Computed values

Crystal; Space group; Case; Theory; Remark; Result; experimental value
trigonal Ti2SnO6; P-31m, trigonal; vacant O site; r²SCAN with HSE06 band edges; further charges may be stable; emission bandwidth at 300 K for hole capture by a center of charge 0 0.66 eV; -
hexagonal ZrAl2; P6/mmm, hexagonal; -; LDA; -; D(E) averaged from about 0.2 eV below to about 0.2 eV above EF 0.391 states/eV per atom; -
orthorhombic LiSbO3; Pnna, orthorhombic; p-type conduction; r²SCAN+SOC; -; "S at carrier concentration 1e+18 cm⁻³ and T = 900 K 784 μV K⁻¹; S at carrier concentration 1e+19 cm⁻³ and T = 900 K 586 μV K⁻¹; S at carrier concentration 1e+20 cm⁻³ and T = 900 K 388 μV K⁻¹; S at carrier concentration 1e+21 cm⁻³ and T = 900 K 195 μV K⁻¹"; -
orthorhombic Sc2InIrO8; Cmmm, orthorhombic; -; r2SCAN; -; "abs(m_spin) on Ir (SOC) 0.64 μB; total spin magnetization with SOC 1.77 μB per formula unit"; -
Ta2NbW2Re4; I4/mmm; (114) surface; r2SCAN; -; electron work function 4.3 eV; -
La2RuCuN; P4/mmm; -; r2SCAN; -; "dNN(Ru–N) 1.91 angstrom; dNN(La–N) 2.61 angstrom; dNN(La–Cu) 3.23 angstrom"; -
monoclinic Ca3Y2ScTe6; C2/m, monoclinic; -; r²SCAN+rVV10; -; "optical absorption per unit volume of a small spherical particle in water between 400 and 700 nm 7.3 μm²/μm³; optical absorption per unit volume of a small spherical particle in water between 700 and 1350 nm 22 μm²/μm³"; -
Pd5CdSe; P4/mmm; -; r2SCAN; -; "modulus of rigidity 46.3 GPa; tensile modulus 126 GPa; Poisson's ratio (μ) 0.36; D_calc 10.5 g/cm^3; bulk modulus 145 GPa; universal anisotropy index A^U 0.31"; -
hexagonal Ho3(SeO3)4F; P63mc, hexagonal; -; HSE06; 4f levels left out; theoretical E_gap 5.4 eV; -
YCo2AlC; Cmcm; -; r2SCAN; -; cell volume per atom 14 Å^3/atom; -
tetragonal SrPdCuSbAs; P4/nmm, tetragonal; -; r2SCAN; -; "interband contribution to ε2 at 0.5 eV 52; interband contribution to ε2 at 0.75 eV 51; interband contribution to ε2 at 1 eV 28; interband contribution to ε2 at 1.25 eV 21; interband contribution to ε2 at 1.5 eV 12; interband contribution to ε2 at 2 eV 5.6"; -
tetragonal Ti2Pd9Ag; P4/mmm, tetragonal; -; r2SCAN; -; "unscreened intraband plasma energy 3.89 eV; lowest unscreened intraband plasma energy over electric-field directions 2.49 eV; lowest plasmon excitation energy 8.41 eV; localized surface plasmon resonance quality factor −ε1/ε2 at 633 nm 0.19; solar absorptance of an opaque sample 37 %; luminous transmittance T_lum for a 10 nm thin film 13 %"; -
monoclinic In4Ga2Te3Se3; Cm, monoclinic; isolated sheet, thickness of 2 layers; r²SCAN+D3(BJ); -; energy of cleavage 0.3 J m-2; -
Na4Cd2Si3O10; C2/c; at 300 K; r2SCAN; -; "median mean free path (MFP) of heat-conducting phonons 24 nm; median vg of heat-carrying phonons 2.5 km/s; median τph (heat carriers) 9.0 ps"; -
monoclinic Cd2AsCl2; P21/c, monoclinic; -; r²SCAN+rVV10 shifted to the HSE06 gap; -; "static refractive index n(0) 2.30; ε_inf 5.29; n(589 nm) 2.49; Δn (long-wavelength limit) 0.014; birefringence Δn at 589 nm 0.136; direct absorption onset at α = 1 μm⁻¹ 2.48 eV"; -
trigonal Hf6N2O; P-31m, trigonal; -; r2SCAN; -; D(E) averaged from about 0.2 eV below to about 0.2 eV above EF 0.631 states/eV per atom; -
monoclinic Ge6STe5; Pm, monoclinic; neutral vacant Te site (site 4 of 5), calculated in a cell of 24 atoms; HSE06; -; "theoretical largest energy gap near the Fermi level 0.688 eV; theoretical energy separation between the highest filled and lowest empty states 0.688 eV"; -
tetragonal Cd2GeSiAs4; I-4, tetragonal; (110) surface, terminated by As over CdSi, from the bulk band edges; HSE06; -; surface ionization potential (IP) 5.2 eV; -
monoclinic La4Ni2Cu5; P2/m, monoclinic; -; r2SCAN; -; "main component Vzz of the EFG tensor at Ni 4.86 ×10²¹ V/m²; ηQ(Ni) 0.70; Ni NQCC (absolute value) 19.0 MHz; highest nuclear quadrupole resonance frequency of nickel 10.3 MHz"; -
CuAu-ordered CuInS2; P-4m2, tetragonal; under biaxial strain of +3% in the (100) plane; r2SCAN; -; cell volume per atom 22 Å^3/atom; unstrained CuInS2 (I-42d): volume 21.20 Å³/atom (diffraction)
monoclinic La2PdCu; P21/m, monoclinic; -; r2SCAN; -; C46 0.8 GPa; -
orthorhombic Y3Au2Al7; Cmmm, orthorhombic; -; r2SCAN; -; N(EF) 0.44 per eV per atom; -
Ta2Se; P4/nmm; Ga substituting for Ta (14-fold site), 1 in 16; HSE12s+SOC; -; D(E) averaged from about 0.4 eV below to about 0.4 eV above EF 0.418 states/eV per atom; -
RbPdF5; Imma; -; r²SCAN shifted to the HSE06 gap; -; "static refractive index n(0) 1.70; ε_inf 2.88; n(589 nm) 1.78; Δn (long-wavelength limit) 0.044; birefringence Δn at 589 nm 0.106; direct absorption onset at α = 1 μm⁻¹ 2.87 eV"; -
trigonal Ba3Mg2Cu2Sb4; P-3m1, trigonal; -; r²SCAN+rVV10; -; "vibrational free energy at 50 K 22 meV/atom; vibrational free energy at 100 K 15 meV/atom; vibrational free energy at 200 K -11 meV/atom; vibrational free energy at 298 K -49 meV/atom; vibrational free energy at 600 K -208 meV/atom; vibrational free energy at 1000 K -480 meV/atom"; -
rock-salt TbN; -; -; r2SCAN; -; "me* (DOS) 0.52 m_e; effective density of states in the conduction band at 300 K 9.4e+18 per cm³; valence-band hole effective mass 0.46 m_e; mdh* 1.2 m_e; valence-band effective DOS at 300 K 3.2e+19 per cm³; ΔE(VB1–VB2) 0.00 eV"; -
tetragonal HgCdTe2; I-42d, tetragonal; -; r²SCAN+rVV10; -; electron band mass 0.04 m_e; -
amorphous zirconium niobium aluminum oxide (Nb/(Zr+Nb+Al) = 0.25, Al/(Zr+Nb+Al) = 0.2); -; -; r²SCAN+rVV10; a learned potential made the glass; "material density 4.971 g/cm^3; tensile modulus 130.005 GPa; mean number of nearest neighbours around a cation 6.082; mean bond distance 2.055 angstrom; energy of formation -3.363 eV/atom"; -
CdSnP2 chalcopyrite; -; W on the Sn site, on 1 of 8 sublattice sites; r2SCAN; -; "net spin magnetisation per cell 2 μB; max. atomic spin moment ms 0.989 μB"; -
Cs3Fe2F9; P63/mmc; -; PBEsol+DMFT at 600 K, paramagnetic; -; "maximum root-mean-square z component of the instantaneous local moment in DMFT 4.82 μB; largest long-lived local moment along one axis in paramagnetic DMFT 4.81 μB"; -
tetragonal BiMn2PaO8; I-4m2, tetragonal; -; r²SCAN+U; -; "me* (DOS) 10 m_e; effective density of states in the conduction band at 300 K 8.2e+20 per cm³; energy of the next same-spin conduction band above the lowest conduction band 0.04 eV; valence-band hole effective mass 1.8 m_e; mdh* 2.5 m_e; valence-band effective DOS at 300 K 9.7e+19 per cm³"; -
monoclinic NaPb2ScCl8; P2/m, monoclinic; -; r²SCAN+rVV10; -; electron band mass 1.50 m_e; -